compound  symmetry  theory  remark  result  lab value
NiSn(SO4)2  C2/m  HSE06  -  computed minimum direct band gap 5.07 eV; computed SOC-corrected band gap 4.99 eV  -
HoYSe2Br2  Pmm2  HSE06  4f levels left out  computed minimum direct band gap 3.19 eV  -
SrYIn  Pnma  HSE06  -  computed minimum direct band gap 0.22 eV; computed SOC-corrected band gap 0.21 eV; computed smallest same-k valence-to-conduction gap with SOC 0.22 eV  -
C24H20Cl2O2  P-1  HSE06  -  computed minimum direct band gap 3.64 eV; computed SOC-corrected band gap 3.42 eV  -
Na2TlHoBr6  R3  r2SCAN+rVV10  4f levels left out  computed minimum direct band gap 4.37 eV; computed SOC-corrected band gap 3.94 eV; computed smallest same-k valence-to-conduction gap with SOC 4.03 eV  -
NaAsS2  P2_1/c  BEEF-vdW  -  computed minimum direct band gap 1.33 eV  band gap = 2.23 eV
Ba(H2S)(SH)2  Pmc2_1  HSE06  -  computed minimum direct band gap 4.86 eV; computed SOC-corrected band gap 4.84 eV  -
LaCeO2Se  P3m1  HSE06  -  computed minimum direct band gap 2.73 eV  -
C12H22N10O8  P-1  HSE06  -  computed minimum direct band gap 3.26 eV; computed SOC-corrected band gap 2.97 eV  -
RbTl2V3F12  R-3m  HSE06  -  computed minimum direct band gap 3.16 eV; computed SOC-corrected band gap 3.15 eV  -
Ag2HgGeS4  Pc  HSE06  -  computed minimum direct band gap 1.54 eV; computed SOC-corrected band gap 1.53 eV; computed smallest same-k valence-to-conduction gap with SOC 1.53 eV  -
Li2AlBS4  I-4  HSE06  -  computed minimum direct band gap 4.07 eV; computed SOC-corrected band gap 4.06 eV  -
suanite (dimagnesium diborate)  -  GW (G₀W₀@r2SCAN)  -  computed minimum direct band gap 8.98 eV; Z factor at the valence band edge 0.81; QP weight at the CBM 0.87  -
CdAlSbTe  Pmm2  r2SCAN  -  computed minimum direct band gap 0.73 eV  -
Cs2RbAg3Sb2  R-3m  r2SCAN+rVV10  -  computed minimum direct band gap 1.75 eV; computed SOC-corrected band gap 1.50 eV  -
K2BiAuCl6  P1  HSE06  -  computed minimum direct band gap 4.37 eV; computed SOC-corrected band gap 3.40 eV; computed smallest same-k valence-to-conduction gap with SOC 3.54 eV  -
TlNF  P2_1/c  r2SCAN+rVV10  -  computed minimum direct band gap 3.65 eV; computed SOC-corrected band gap 3.54 eV  -
half-Heusler ErPdBi  -  PBE0  4f levels left out  computed minimum direct band gap 0.58 eV  -
ordered Ge0.5Si0.5  Pmma  HSE06  -  computed minimum direct band gap 1.14 eV; computed SOC-corrected band gap 0.86 eV  Ge0.5Si0.5 (alloy, amorphous): optical gap = 1.45 eV (film, hydrogenated a-Si,Ge:H, about 50 at.% Ge, glow discharge, Tauc plot)
Ga(NO2)(NO3)4  I-4  HSE06  -  computed minimum direct band gap 3.85 eV  -
C7H14Ag2N4S2  P-1  HSE06  -  computed minimum direct band gap 4.43 eV; computed SOC-corrected band gap 4.23 eV  -
Sr3LaTi2O8  P1  HSE06  -  computed minimum direct band gap 1.52 eV  -
Be3TeO6  R-3  HSE06  -  computed minimum direct band gap 3.89 eV  -
LiCePO  P4/nmm  HSE06  -  computed minimum direct band gap 0.52 eV; computed SOC-corrected band gap 0.37 eV; computed smallest same-k valence-to-conduction gap with SOC 0.37 eV  -
C13H15NOS2  P2_1  HSE06  -  computed minimum direct band gap 3.88 eV; computed SOC-corrected band gap 3.84 eV  -
YInHfTe5  P2_1/c  r2SCAN+rVV10  -  computed minimum direct band gap 0.71 eV  -
Cu2GaAlS4  I-4  HSE06  -  computed minimum direct band gap 2.61 eV; computed SOC-corrected band gap 2.60 eV  -
Li2H2Te  Immm  HSE06  -  computed minimum direct band gap 4.23 eV; computed SOC-corrected band gap 3.53 eV; computed smallest same-k valence-to-conduction gap with SOC 4.05 eV  -
MgCoBO4  Pnma  HSE06  -  computed minimum direct band gap 4.51 eV; computed SOC-corrected band gap 4.39 eV  -
CsRuH2Cl8  C2/m  HSE06  -  computed minimum direct band gap 1.72 eV  -
BaCu(CO3)2  P-1  HSE06  -  computed minimum direct band gap 4.05 eV  -
Ba2CaSi4B2O14  I-42m  r2SCAN  -  computed minimum direct band gap 5.57 eV  -